First-principles data

Calculations on the Rh/CdZnTe2 (110) metal-semiconductor junction with r²SCAN with HSE06 band edges (remark: this method failed a lab check: a barrier's change between two contacts on one III–V crystal; this method failed a lab check: a barrier's change between two nitrides or other such compounds on Si or Ge) yield a Schottky barrier height for electrons of 0.611 eV and a Schottky barrier height for holes of 0.866 eV. Calculations on PdCoY2C (space group P4/mmm) (+2% equibiaxial strain in (001), other strain components zero) with DFT-LDA yield a computed Eg of 0.00 eV. With DFT (r2SCAN), we obtain for Sr3BaO4 (space group Pm-3m) a rigidity modulus of 51.7 GPa, a Young modulus of 130 GPa, a negative ratio of transverse to axial strain of 0.25, a crystallographic density Dx of 5.26 g/cm^3, a bulk modulus of elasticity of 87.7 GPa and a Ranganathan–Ostoja-Starzewski anisotropy index of 0.04. Calculations on Ge5Si4C (space group Imm2) ((001) plane strained biaxially by -0.5%) with DFT (r2SCAN) yield a V/N of 18.9 Å3/atom. With DFT (r2SCAN), we obtain for SnZnCu2SeS3(11-1) (space group P1) (top layer Se, then CuZn, from the bulk band edges) a surface ionization energy of 5.57 eV. With DFT (r2SCAN), we obtain for the (100) surface of C (space group Fd-3m) (ending in C over C) a computed electronic band gap of the surface of 1.50 eV. Calculations on Ga3Pt4Mg (space group R-3m) (at 8 gigapascals) with optPBE-vdW yield a mean density of states in a window of roughly ±0.2 eV centred on EF of 0.288 states/eV per atom. With DFT (r2SCAN), we obtain for GdAu2(SO4)4 (space group C2/m) an average net Bader charge per Gd atom of 2.42 e, an average net Bader charge per Au atom of 1.18 e, an average net Bader charge per S atom of 4.08 e and an average net Bader charge per O atom of -1.32 e. Calculations on S incorporated on the Se sublattice in FeSbSe (space group P2_1/c) (Δμ at the growth limit of lowest defect ΔHf) with r²SCAN with HSE06 band edges yield a defect formation energy at mid-gap of 0.03 eV. Calculations on the 193Ir Mössbauer spectrum of CrRhIr3 (space group Cm) with DFT (r2SCAN) yield a site-averaged isomer shift δIS (rel. to Ir metal) of 0.58 mm/s. With DFT (r2SCAN), we obtain for GaBe2CuSe4 (space group I-42m) a mean phonon frequency ⟨ω⟩ for Cu atoms of 133 cm⁻¹, a mean phonon frequency ⟨ω⟩ for Be atoms of 437 cm⁻¹, a mean phonon frequency ⟨ω⟩ for Ga atoms of 184 cm⁻¹ and a mean phonon frequency ⟨ω⟩ for Se atoms of 169 cm⁻¹. With DFT (r2SCAN), we obtain for TaAl2 (space group Pnma) a plasma energy of 3.94 eV, a root mean square (RMS) electron velocity on the Fermi surface of 4.86 ×10⁵ m/s, a ρ·λ of 16.4 ×10⁻¹⁶ Ω m², a smallest intraband plasma frequency of 3.38 eV, an ωp,max of 4.33 eV and an electrical resistivity times electron mean free path (ρ·λ) for transport along the best axis of 13.7 ×10⁻¹⁶ Ω m². With DFT (PBEsol), we obtain for TiBi2Cu2O4SeS (space group Cmcm) a formation energy from the elements of -1.27 eV atom⁻¹. With DFT (r2SCAN), we obtain for TaTiB4 (space group P6/mmm) a rigidity modulus of 252 GPa, a Young modulus of 584 GPa, a negative ratio of transverse to axial strain of 0.16, a crystallographic density Dx of 8.56 g/cm^3, a bulk modulus of elasticity of 285 GPa and a Ranganathan–Ostoja-Starzewski anisotropy index of 0.16. With r²SCAN+U, we obtain for TaMnO4 (space group C2/m) a mean phonon frequency ⟨ω⟩ for Mn atoms of 274 cm⁻¹, a mean phonon frequency ⟨ω⟩ for Ta atoms of 188 cm⁻¹ and a mean phonon frequency ⟨ω⟩ for O atoms of 448 cm⁻¹. With r²SCAN+rVV10, we obtain for Pd4Sr4Sb3As (space group Imm2) (remark: doubtful) a mean density of states in a window of roughly ±0.4 eV centred on EF of 0.612 states/eV per atom. Calculations on ReMoTa4N4 (space group Cmmm) with DFT (r2SCAN) yield a crystallographic density Dx of 15.21 g/cm^3, an energy above the lowest-energy combination of other phases of 62 meV per atom, an E_coh of 7.44 eV atom⁻¹ and a D(EF) of 0.22 per eV per atom. With DFT (r2SCAN), we obtain for Cs2InGaSe4 (space group C2) a bulk elastic modulus of 13 GPa. Calculations on GaIrLa (space group P6_3/mmc) with DFT (r2SCAN) yield an unscreened Drude ħω_p of 4.55 eV, a lowest bulk plasmon energy of 13.28 eV, a solar absorptance at zero transmittance of 41 %, a luminous transmittance T_lum for a 10 nm thin film of 24 %, a hyperbolic bandwidth of 0.00 eV and an average imaginary part of the interband relative permittivity (800–2500 nm) of 31. Calculations on PuU3K4O12 (space group Im-3m) with r²SCAN+U yield a net spin moment of 0.00 Bohr magnetons per atom. Calculations on CeCs2Cl4F2 (space group C2/m) with r²SCAN+rVV10 yield a b-axis hole effective mass of 2.7 m₀, a hole mass along an axis tilted 14° from [101] of 7.0 m₀ and a hole mass along an axis tilted 24° from [10−1] of 16 m₀. With DFT (r2SCAN), we obtain for Cu2Ca (space group P6/mmm) an imaginary part of the interband dielectric function at 0.5 eV of 34, an imaginary part of the interband dielectric function at 0.75 eV of 7.6, an imaginary part of the interband dielectric function at 1 eV of 4.6, an imaginary part of the interband dielectric function at 1.25 eV of 21, an imaginary part of the interband dielectric function at 1.5 eV of 14 and an imaginary part of the interband dielectric function at 2 eV of 8.5. Experiment gives Y3Ga5O12 (Ia-3d) a shear modulus of 92 GPa (garnet, single crystal, average from measured elastic constants, Brillouin scattering), a Young's modulus of 235 GPa (garnet, single crystal, average from measured elastic constants, Brillouin scattering), a Poisson's ratio of 0.28 (garnet, single crystal, average from measured elastic constants, Brillouin scattering), a C11 of 287 GPa (single crystal) and a C12 of 117.3 GPa (ultrasonic velocities). Calculations on yttrium gallium garnet (Y3Ga5O12) with r²SCANh yield a rigidity modulus μ of the isotropic aggregate of 92.9 GPa, a tensile modulus (isotropic) of 238 GPa, a Poisson's ratio (polycrystalline average) of 0.280, an elastic constant C11 of 297 GPa, an elastic constant C12 of 122 GPa and an elastic constant C13 of 122 GPa. Calculations on AgEuTeF (space group P4/nmm) with PBEsol+SOC yield a maximum local spin moment of 6.604 μ_B and a largest magnitude of the atomic orbital moment μL of 0.094 μ_B.